DFT results

| Compound | Space group | Functional | Result | experiment |
|---|---|---|---|---|
| NiPtF6 | R-3 | r2SCAN+U | shear elastic modulus 31.5 GPa; E 77.9 GPa; Poisson ratio (ν) 0.24; ρ_calc 6.38 g/cc; modulus of hydrostatic compression 46.4 GPa; AU 2.5 | density 6.35 g/cm³ (LiSbF6 type, powder) |
| VTe5 | Cmcm | r2SCAN+rVV10 | average QTAIM charge of V 1.17 e; average QTAIM charge of Te -0.23 e | - |
| LaIr2B2 | Fddd | DFT (r2SCAN) | elastic stiffness C44 44.6 GPa; elastic stiffness C55 104 GPa; elastic stiffness C66 58.3 GPa | - |
| LaVO4 (lanthanum vanadate) | P4/nbm | DFT (r2SCAN) | EFG Vzz (La) 12.5 ×10²¹ V/m²; La-site field-gradient asymmetry parameter 0.00; magnitude of e²qQ/h at the La site 62.1 MHz; max. NQR freq. (La) 13.3 MHz; EFG Vzz (V) -6.16 ×10²¹ V/m²; V-site field-gradient asymmetry parameter 0.00 | - |
| C18H12F4I2N2 | P-1 | r2SCAN+rVV10 | effective hole mass along a direction 5° from the a axis 1.4 m_e; hole effective mass mh* at 3° from [010] 16 m_e | - |
| vacancy-ordered double perovskite Rb2SnBr6 | Fm-3m | r2SCAN+rVV10 | bulk modulus K 17 GPa | bulk modulus 13.3 GPa (Brillouin scattering / ultrasonics) |
| CaMoB4 | P6/mmm | DFT (r2SCAN) | worst-axis resistivity scaling figure of merit ρ0 × λ 42.3 ×10⁻¹⁶ Ω m² | - |
| BiSc2NbO8 | Cmmm | DFT (r2SCAN) | band gap pressure coefficient 28.9 meV/GPa; calculated band gap volume deformation potential -5.18 eV; calculated V(∂Eg^dir/∂V) -5.18 eV; modulus of hydrostatic compression 180 GPa | - |